DFT results

We ran SevenNet-l3i5 (machine-learned potential) on Ba2SiS4 in P21/m (on the lattice of Sr2SiS4) and found that its softest optical mode frequency at q = 0 (negative if unstable) is 55.51 1/cm.
We ran r2SCAN meta-GGA on rhombohedral Li2(BH4)(NH2) in R-3 and found that its B0 is 16 GPa.
When triclinic C8H12ClNO6 in P-1 is calculated with r²SCAN+rVV10, the N 2p electron count per atom (filled states) is 3.9, the VBM-referenced center of mass of the occupied N 2p partial DOS is -8.38 eV, the Cl 3p electron count per atom (filled states) is 1.4 and the VBM-referenced center of mass of the occupied Cl 3p partial DOS is -8.97 eV.
When monoclinic Y4GeAs2Se in P2/m is calculated with r2SCAN meta-GGA, the stiffness coefficient c46 is 16.6 GPa.
We ran r²SCAN+U on distorted trirutile CrTa2O6 and found that its ⟨μ_spin(Cr)⟩ including induced moments is 4 Bohr magnetons.
We ran r2SCAN meta-GGA on cubic Mg2RhAg in Fm-3m and found that its Re εr at 633 nm wavelength is -9.8 and its ε″(633 nm) is 10.
When triclinic V(SO4)2 in P1 is calculated with r²SCAN+U, the E_hull is 18 meV per atom and the volumetric mass density is 2.82 g cm⁻³.
We ran r²SCAN + SOC on n-type carriers in monoclinic Ba3Al2S6 in C2/c and found that its thermopower at 600 K for a doping level of 1e+18 cm⁻³ is -685 uV/K, its thermopower at 600 K for a doping level of 1e+19 cm⁻³ is -487 uV/K, its thermopower at 600 K for a doping level of 1e+20 cm⁻³ is -290 uV/K and its thermopower at 600 K for a doping level of 1e+21 cm⁻³ is -109 uV/K.
We ran r2SCAN meta-GGA on In2CO in R-3m and found that its V/N is 14.8 A^3/atom.
We ran r2SCAN meta-GGA on Lu3ScSi4O14 in P2 (temperature: 300) and found that its r2SCAN BTE lattice thermal conductivity along c at 300 K is 7.39 W m-1 K-1.
When orthorhombic NiSiTe in Pca2_1 is calculated with r2SCAN meta-GGA (remark: metallic, and in good metals electrons carry most of the heat), the B/G is 1.62, the longitudinal sound velocity vL is 5.34 km/s, the vt is 3.11 km/s, the Debye velocity is 3.45 km/s, the θ_Debye is 394 K and the theoretical minimum κL is 0.95 W m-1 K-1.
We ran HSE06 hybrid DFT on rhombohedral YAuO2 in R-3m and found that its calculated Eg is 3.61 eV.
When neutral interstitial N (N_i) in cubic AlB3N4 in P-43m (simulation box of 32 atoms) is calculated with HSE06 hybrid DFT, the largest host-atom relaxation distance is 0.682 Å.
When monoclinic Mg8In2Sn in C2/m is calculated with r2SCAN meta-GGA, the unscreened Drude plasma frequency ħω_p is 6.57 eV, the smallest principal Drude plasma energy ħω_p is 6.46 eV, the lowest plasmon energy is 11.66 eV, the LSPR quality factor −ε′/ε″ (λ = 633 nm) is 1.4, the solar-weighted absorptance of an optically thick sample is 17 % and the visible transmittance T_vis at a film thickness of 10 nm is 16 %.
When Sr4PtAsO in I4mm is calculated with r²SCAN+rVV10, the hyperbolic window width is 0.30 eV and the mean imaginary dielectric constant ε₂ due to interband transitions at wavelengths of 800 to 2500 nm is 4.0.
We ran r2SCAN meta-GGA on monoclinic Ba3SrAu in Cm (remark: metallic, and in good metals electrons carry most of the heat) and found that its B/G is 1.81, its longitudinal sound velocity vL is 2.16 km/s, its vt is 1.22 km/s, its Debye velocity is 1.35 km/s, its θ_Debye is 109 K and its theoretical minimum κL is 0.19 W m-1 K-1.
When hexagonal Mg2RuGa in P6_3/mmc is calculated with r2SCAN meta-GGA, the formation energy per atom is -0.21 eV atom⁻¹.
We ran r²SCAN+U on monoclinic Cs2Cu2PuO6 in C2/m and found that its spin polarization of the current is 100 %.
When Ta6V3Co3C2 in Imm2 is calculated with r2SCAN meta-GGA, the Js is 0.23 T and the degree of spin polarisation at the Fermi energy is -1 %.
When AgInBi in F-43m is calculated with r²SCAN+rVV10, the mean Bader charge on silver atoms is -0.33 e, the mean Bader charge on indium atoms is 0.35 e and the mean Bader charge on bismuth atoms is -0.02 e.
When a sheet of VPtSe3Te in Pm (1 layer) is calculated with optB86b-vdW, the net magnetic moment μ is 0.16 μ_B/atom.
When orthorhombic WIr5 in Cmmm is calculated with r2SCAN meta-GGA, the Fermi-level DOS including spin-orbit effects is 0.60 per eV per atom and the atomization energy per atom with SOC is 6.82 eV atom⁻¹.
When double perovskite Dy2NiMnO6 is calculated with HSE06 hybrid DFT (remark: 4f levels left out), the calculated smallest valence-to-conduction band separation at the same k-point is 3.36 eV.
We ran r²SCAN+rVV10 on Sr2TeS in P4/mmm and found that its stiffness coefficient c11 is 78.6 GPa, its stiffness coefficient c12 is 36.7 GPa, its stiffness coefficient c13 is 13.2 GPa, its stiffness coefficient c33 is 103 GPa, its stiffness coefficient c44 is 19.9 GPa and its stiffness coefficient c66 is 44.7 GPa.
When tetragonal Sr4MnF10 in I4/m is calculated with r²SCAN+U, the net magnetic moment μ is 0.33 μ_B/atom.
When monoclinic AgC12N2H8Cl in C2 is calculated with r²SCAN+rVV10 and r²SCAN (remark: signs depend on the cell's orientation), the piezoelectric coefficient e34 is 0.09 C m⁻² and the piezoelectric coefficient e36 is -0.04 C m⁻².
When tetragonal Cu4TeSe5 in I4/m is calculated with r2SCAN meta-GGA, the softest optical mode frequency at q = 0 (negative if unstable) is 63.08 1/cm.
We ran HSE06 hybrid DFT on trigonal NiAl5 in P-3m1 and found that its softest optical mode frequency at q = 0 (negative if unstable) is 84.38 1/cm.
When triclinic LaZr9O20 in P1 is calculated with r²SCAN shifted to the HSE06 gap, the real part of the refractive index at 589 nm with the electric field 38° off the a axis is 2.16, the refractive index at 23° from [001] at a wavelength of 589 nm is 2.22 and the refractive index at 589 nm in a direction 43° from the b axis is 2.45.
When Y2ZrN3 in P-3m1 is calculated with r2SCAN meta-GGA, the formation energy per atom is -1.97 eV atom⁻¹.
We ran r²SCAN+rVV10 with HSE06 band edges on the tetragonal W2B(001)/orthorhombic SrSnO3(010) interface (remark: this method failed a lab check: a barrier's change between two metals on one substrate) and found that its n-type SBH is 0.188 eV and its p-type SBH is 3.39 eV.
We ran PET-OMat-S (machine-learned potential) on Li3In2 in R-3m (+0.5% biaxial strain in the (0001) plane) and found that its V/N is 19.2 A^3/atom. In experiments on unstrained Li3In2 (R-3m), the volume is 19.18 Å³/atom (diffraction).